Nitrogen (N) has no positive electron affinity: its atomic anion is unbound.

The electron affinity of oxygen (O) is 1.46 eV.